* KF (space group Fm-3m), at 6 GPa: PBE0 calculated smallest valence-to-conduction band gap at the same k-point 9.947 eV; vs lab value: KF (rocksalt, Fm-3m) at ambient pressure: band gap = 10.7 eV
* HfSSe (space group P3m1), sheet, 1 layer: DFT-PBE calculated smallest valence-to-conduction band gap at the same k-point 1.595 eV
* zinc-blende boron monophosphide, +3% equibiaxial strain in (001): GW (G0W0 from PBE) calculated smallest valence-to-conduction band gap at the same k-point 3.845 eV; vs lab value: BP (F-43m): smallest direct gap = 4.25 eV (film, photo- and electroreflectance)
* indium(III) phosphide, under an applied pressure of 2 GPa: DFT-HSE06 calculated smallest valence-to-conduction band gap at the same k-point 1.660 eV; vs lab value: InP (cubic, F-43m) at ambient pressure: band gap = 1.34 eV (293 K)
* 1T-tin(IV) sulfide, -1.6% equibiaxial strain in (0001): HSE06@PBE calculated smallest valence-to-conduction band gap at the same k-point 2.707 eV; vs lab value: unstrained SnS2 (P-3m1): smallest direct gap = 2.88 eV (optical measurement)
* AsIn4P3 (space group Amm2): DFT-PBEsol calculated smallest valence-to-conduction band gap at the same k-point 0.269 eV
* zinc telluride, under an applied pressure of 0.5 GPa: GW (G0W0 from PBE) calculated smallest valence-to-conduction band gap at the same k-point 2.325 eV; vs lab value: ZnTe (F-43m) at ambient pressure: band gap = 2.39 eV (2 K)
* MgZn2O3 (space group P3m1), +1.5% uniaxial strain along [0001]: PBE0 calculated smallest valence-to-conduction band gap at the same k-point 3.654 eV; vs lab value: MgZn2O3 (alloy, P63mc): band gap = 3.99 eV (film, optical transmission)
* SiO2 (space group I41/amd): WC calculated smallest valence-to-conduction band gap at the same k-point 6.521 eV; vs lab value: SiO2 (P42/mnm): optical gap = 8.75 eV (single crystal, 290 K, optical absorption threshold)
* zinc(II) oxide, +2% equibiaxial strain in (0001): GW (G0W0 from PBE) calculated smallest valence-to-conduction band gap at the same k-point 1.855 eV; vs lab value: unstrained ZnO (wurtzite, P63mc): band gap = 3.37 eV (bulk)
* SSeSn (space group P3m1), 2D slab, 3L: PBE0@PBE calculated smallest valence-to-conduction band gap at the same k-point 2.437 eV
* vacancy-ordered double perovskite rubidium hexabromostannate(IV) (space group Fm-3m): DFT-PBEsol calculated smallest valence-to-conduction band gap at the same k-point 1.209 eV
* rock-salt CsCl (space group Fm-3m): PBE+D3 calculated smallest valence-to-conduction band gap at the same k-point 4.742 eV; vs lab value: CsCl (Pm-3m): band gap = 8.3 eV
* Cs2AgBiCl6 double perovskite (space group Fm-3m): PBE0@PBE calculated smallest valence-to-conduction band gap at the same k-point 4.597 eV
* gallium(III) arsenide, -3% equibiaxial strain in (111): GW (G0W0 from PBE) calculated smallest valence-to-conduction band gap at the same k-point 1.347 eV; vs lab value: unstrained GaAs (zincblende, F-43m): band gap = 1.4 eV
* AlGaO3 (space group R3c), +1.6% equibiaxial strain in (0001): HSE06@PBE calculated smallest valence-to-conduction band gap at the same k-point 5.014 eV; vs lab value: AlGaO3 (alloy, R-3c): band gap = 6.45 eV (film, XPS energy-loss onset)
* rutile stannic oxide, -4.5% equibiaxial strain in (001): GW (G0W0 from PBE) calculated smallest valence-to-conduction band gap at the same k-point 2.841 eV; vs lab value: unstrained SnO2 (rutile, P42/mnm): band gap = 3.5 eV
* MoO12W3 (space group Pmm2), +3% [010] uniaxial strain: DFT-HSE06 calculated smallest valence-to-conduction band gap at the same k-point 1.403 eV
* AlInO3 (space group P63/mmc), under biaxial strain of +1.5% in the (0001) plane, other dimensions fixed: LAK calculated smallest valence-to-conduction band gap at the same k-point 3.221 eV
* rock-salt barium monoselenide, +1.5% equibiaxial strain in (001): PBE0@PBE calculated smallest valence-to-conduction band gap at the same k-point 3.700 eV; vs lab value: unstrained BaSe (NaCl type, Fm-3m): smallest direct gap = 3.66 eV (single crystal, 2 K, direct gap at X point)
* vacancy-ordered double perovskite Cs2SnCl6 (space group Fm-3m), +0.5% biaxial strain in the (001) plane: HSE06@PBE calculated smallest valence-to-conduction band gap at the same k-point 4.027 eV; vs lab value: unstrained Cs2SnCl6 (Fm-3m): optical gap = 4.39 eV (powder, UV-vis absorption edge)
* Mg2Si (space group Fm-3m), -0.75% uniaxial strain along [110]: DFT-PBEsol (remark: doubtful: the gap is so narrow that the bands may be crossed or inverted) calculated smallest valence-to-conduction band gap at the same k-point 1.865 eV; vs lab value: unstrained Mg2Si (Fm-3m): smallest direct gap = 2.17 eV (roughly, at 77 K, by reflectivity)
* cubic caesium cadmium chloride, under an applied pressure of 1.5 GPa: PBE0 calculated smallest valence-to-conduction band gap at the same k-point 4.257 eV; vs lab value: CsCdCl3 (P63/mmc) at ambient pressure: optical gap = 4.75 eV (optical absorption)
* Al2GaN3 (space group I4/mmm): PBE0@PBE calculated smallest valence-to-conduction band gap at the same k-point 5.551 eV; vs lab value: Al2GaN3 (alloy, P63mc): band gap = 4.87 eV (film, optical transmittance and reflectance)
* monoclinic ZrO2 (space group P21/c), at 6 GPa: HSE06@PBE calculated smallest valence-to-conduction band gap at the same k-point 5.948 eV; vs lab value: ZrO2 (monoclinic, P21/c) at ambient pressure: smallest direct gap = 5.3 eV (electron energy loss spectroscopy)
* WS2 (space group P63/mmc), +1.2% biaxial strain in the (0001) plane: DFT (LDA) calculated smallest valence-to-conduction band gap at the same k-point 1.655 eV; vs lab value: unstrained WS2 (P63/mmc): smallest direct gap = 1.97 eV (spectroscopic ellipsometry)
* Al2AsSb (space group P-4m2), ε = -3% along [100], all other strain components zero: GW (G0W0 from PBEsol) calculated smallest valence-to-conduction band gap at the same k-point 1.077 eV
* AlBP2 (space group P-4m2), ε = +2% along [100], all other strain components zero: GLLB-SC calculated smallest valence-to-conduction band gap at the same k-point 1.122 eV
* B1 barium sulphide, under biaxial strain of +1.5% in the (111) plane, other dimensions fixed: PBE0 calculated smallest valence-to-conduction band gap at the same k-point 4.194 eV; vs lab value: unstrained BaS (NaCl type, Fm-3m): smallest direct gap = 3.94 eV (single crystal, 2 K, direct gap at X point)
* GaN2Sc (space group P3m1): B3LYP calculated smallest valence-to-conduction band gap at the same k-point 3.949 eV
* B1 rubidium iodide: GW (G0W0 from PBE) calculated smallest valence-to-conduction band gap at the same k-point 5.958 eV; vs lab value: band gap = 6.1 eV (rocksalt)
* α-GeTe (space group R3m), +3% biaxial strain in the (11-20) plane, other dimensions held: PBE0@PBE calculated smallest valence-to-conduction band gap at the same k-point 1.483 eV